DFT results

Formula	Symmetry	Case	Method	Remark	Result	experiment
amorphous Si11Ga5Te84	-	-	a learned potential	-	density (d) 5.243 g/cm3; atomic number density ρ0 27.753 atoms/nm³; MCN 2.558	-
CdS(110) [F-43m]/Ba3P4(110) [Fdd2] stack	-	-	r²SCAN+rVV10 with HSE06 band edges	-	VBO (CdS − Ba3P4) -1.88 eV; CBO (CdS − Ba3P4) -0.841 eV	-
monoclinic IrPt2Te6	C2/m	-	r²SCAN+rVV10	-	Pt 5d PDOS at EF (states/eV/Pt atom) 0.088; Ir 5d PDOS at EF (states/eV/Ir atom) 0.29; Te 5s PDOS at EF (states/eV/Te atom) 0.004; Te 5p PDOS at EF (states/eV/Te atom) 0.39	-
Sc4Mg5In	C2/m	-	r²SCAN	metallic, and in good metals electrons carry most of the heat	bulk-to-shear modulus ratio 1.64; longitudinal sound velocity vL 5.61 km/s; shear wave velocity 3.25 km/s; average speed of sound 3.61 km/s; Debye temperature 379 K; minimum lattice thermal conductivity κ_min 0.84 W/m·K	-
cubic Ba2O6SbTl	Fm-3m	conduction electrons	r²SCAN + SOC	The undoped crystal's own electrons and holes change the coefficient by 10 μV/K or more up to 10¹⁹ per cm³ at 600 K and up to 10¹⁹ at 900 K, and the second set's often at heavier doping and lower temperature too. Those values hang on the gap, and on giving electrons and holes the same relaxation time. r2SCAN usually makes a gap too narrow. HSE06 gives these bands a gap of 1.10 eV	S (600 K, doping 1e+18 cm⁻³) -136 μV K⁻¹; S (600 K, doping 1e+19 cm⁻³) -124 μV K⁻¹; S (600 K, doping 1e+20 cm⁻³) -44 μV K⁻¹	-
CrFe	Cmme	-	r²SCAN	-	net magnetic moment μ 0.0 μB/atom	Fe0.5Cr0.5 (alloy, Im-3m): saturation moment per atom = 0.93 μB (saturation magnetisation at 0 K)
tetragonal Al4Ca2MgZn3	P-4m2	-	r²SCAN	-	(ρλ)_max (worst transport axis) 28.8 ×10⁻¹⁶ Ω m²	-
PbAs2O6	P-31m	O vacancy, in the growth that favours it most	r²SCAN with HSE06 band edges	further charges may be stable	E_form at the VBM (q = +2) -1.64 eV; E_form at the VBM (q = +1) 0.57 eV; E_form at the VBM (q = 0) 2.40 eV; E_form at the VBM (q = -1) 4.90 eV; E_form at the VBM (q = -2) 7.36 eV	-